Calculated properties

Compound & Symmetry & Case & Functional & Result & expt. \\
\hline
Ni₂O₇PV & Cm, #8 & Pd replacing Ni, 1-in-6 replacement & HSE06 hybrid DFT & cell parameter a 6.350 Å; unit-cell edge length b 8.441 Å; unit-cell edge length c 4.745 Å; per-atom volume change ΔV/V_0 1.655 % & - \\
CsKS & F-43m & - & HSE06 hybrid DFT & cell parameter a 7.850 Å; mass density 2.803 g/cm³; mean nearest-neighbor separation 3.399 Å & - \\
Al₅AsGaP₅ & Cm, #8 & +2% isotropic strain within the (001) plane & r2SCAN meta-GGA & cell parameter a 17.30 Å; unit-cell edge length b 3.975 Å; unit-cell edge length c 7.722 Å; mass density 2.795 g/cm³; mean nearest-neighbor separation 2.387 Å; smallest first-neighbour distance of arsenic 2.442 Å & - \\
iron chromium telluride FeCr₂Te₄ & C2/m, #12 & - & DFT (PBEsol) & cell parameter a 12.85 Å; unit-cell edge length b 3.924 Å; unit-cell edge length c 6.708 Å; mass density 7.613 g/cm³; mean nearest-neighbor separation 2.611 Å; lattice angle β of the conventional cell 120.2 ° & b = 3.938 Å (300 K, synchrotron powder XRD, on the paper's own axes) \\